orthorhombic TaGaSi(131) (Cmcm)
functional: DFT-r2SCAN
surface energy: 1.7 J m-2

orthorhombic Ba3Pt2Cu (Pnma)
functional: DFT-r2SCAN
average Bader volume per Ba atom: 29.6 Å³
average Bader volume per Pt atom: 36.7 Å³
average Bader volume per Cu atom: 19.4 Å³

RbCuCl3 (I4/mcm)
functional: DFT-r2SCAN
lattice parameter a: 7.147 Å
unit cell dimension c: 9.455 Å
D_calc: 3.513 g/cm3
avg. NN distance rNN: 2.498 Å
shortest interatomic distance d_min: 2.218 Å

CsNbB2O6 (Pmn21)
functional: DFT (LDA)
volume: 14 Å³/atom
expt.: volume 14.58 Å³/atom (diffraction)

Ni(NO3)3 (Ima2)
functional: r2SCAN+U
remark: metallic, and in good metals electrons carry most of the heat
bulk-to-shear modulus ratio: 3.25
speed of longitudinal sound waves: 4.22 km/s
transverse wave speed cT: 1.97 km/s
average elastic wave velocity vm: 2.22 km/s
Debye characteristic temperature: 263 K
κL,min: 0.72 W/(m K)

monoclinic Mn2RhI6 (C2/m)
functional: DFT-HSE06
magnitude of the largest Mn magnetic moment within atomic spheres: 4.59 μ_B
magnitude of the largest Rh magnetic moment within atomic spheres: 0.70 μ_B

monoclinic SrFe3(P2O7)2 (P2_1/c)
functional: DFT-HSE06
clamped-ion dielectric permittivity ε(∞): 2.86
refractive index (RI): 1.69
birefringence: 0.024
reflectance in the transparent region below the gap: 0.066
electronic dipole polarizability: 23.8 Å³ per formula unit

monoclinic MgBe2Se3 (Cc), hole carriers
functional: r2SCAN + spin-orbit coupling
maximum S²σ/τ at room temperature for abs(S) ≥ 100 μV/K: 8.2 ×10¹⁰ W/(m K² s)

rhombohedral MgSb2Te4 (R-3m)
functional: r2SCAN + spin-orbit coupling
remark: The undoped crystal's own electrons and holes change the coefficient by 10 μV/K or more up to 10¹⁸ per cm³ at 600 K and up to 10¹⁹ at 900 K, and the second set's often at heavier doping and lower temperature too. Those values, of which some even have their sign reversed, hang on the gap, and on giving electrons and holes the same relaxation time. r2SCAN usually makes a gap too narrow. HSE06 gives these bands a gap of 0.48 eV
thermoelectric power of the undoped crystal at room temperature: -202 μV/K
thermoelectric power of the undoped crystal at 600 K: -135 μV/K
thermoelectric power of the undoped crystal at 900 K: -144 μV/K

hexagonal Ni2Ir (P-6m2)
functional: DFT-HSE06
remark: doubtful: the run may have ended in a false, metastable or unconverged electronic or spin state
lowest q = 0 optical phonon frequency ν_opt (minus sign if imaginary): -305.1 1/cm

tetragonal CsGa2Bi2 (I4/mmm)
functional: r2SCAN+rVV10
λ_dip (reflectance): 420 nm
reflectivity at the dip wavelength: 40 %

NbNiRh2 (P4/mmm)
functional: DFT-r2SCAN
plasma frequency: 4.43 eV
root-mean-square Fermi velocity: 5.14 ×10⁵ m/s
resistivity–mean free path product (ρλ): 14.3 ×10⁻¹⁶ Ω m²
ħω_p,min: 4.00 eV
maximum Drude plasma frequency: 4.62 eV
resistivity–mean free path product along the best axis: 13.1 ×10⁻¹⁶ Ω m²

rhombohedral Ca2Ni2Zn15 (R-3m)
functional: DFT-r2SCAN
(ρλ)_max (worst transport axis): 20.1 ×10⁻¹⁶ Ω m²

MgHfAu4 (C2/m)
functional: DFT-r2SCAN
EFG Vzz (Mg): 0.38 ×10²¹ V/m²
Mg-site field-gradient asymmetry parameter: 0.90
size of the Mg NMR quadrupolar coupling CQ: 1.85 MHz
highest NQR transition frequency for Mg: 0.496 MHz
EFG Vzz (Hf): 6.76 ×10²¹ V/m²

CaZnPH (P63mc)
functional: DFT-PBEsol
enthalpy of formation: -0.7 eV per atom

Y2Mg2O5 (R32)
functional: DFT-r2SCAN
net magnetic moment μ: 0.0 μB per atom

tetragonal YAg2Al2(110) (P4/nmm), d_slab = 6.4 Å
functional: N12
remark: doubtful
density of electronic states g(E) within roughly 0.2 eV on either side of the Fermi level: 0.672 states/eV per atom

rhombohedral LiBiS2 (R-3m)
functional: DFT-r2SCAN
convex hull distance ΔE_hull: 0.0 meV/atom
cohesion energy: 3.29 eV per atom
D_calc: 5.40 g/cm3
formation energy with SOC: -0.759 eV per atom

orthorhombic Ba4Hf3TiO12 (Amm2)
functional: DFT-r2SCAN
VB1–VB2 splitting: 0.00 eV

DyCoSi2 (Cmcm)
functional: DFT-r2SCAN
elastic constant C11: 203 GPa
elastic constant C12: 91.6 GPa
elastic constant C13: 70.2 GPa
elastic constant C22: 233 GPa
elastic constant C23: 115 GPa
elastic constant C33: 238 GPa

monoclinic SrAgF4 (C2/m)
functional: DFT-r2SCAN
gravimetric heat capacity at constant volume (298 K): 0.493 J g⁻¹ K⁻¹

amorphous Ba37Pb23Te40 oxide
functional: r2SCAN with HSE06's shift
remark: a learned potential made the glass
calculated optical band gap (Tauc): 3.197 eV
index of refraction (n) for 633 nm light: 1.995

rhombohedral Ga3AlP2Sb2 (R3m)
functional: DFT-HSE06
density of electronic states g(E) within roughly 0.4 eV on either side of the Fermi level: 0.025 states/eV per atom

Rb2Y2PaS6 (C2/m)
functional: r2SCAN+rVV10
net magnetic moment μ: 0.1 μB per atom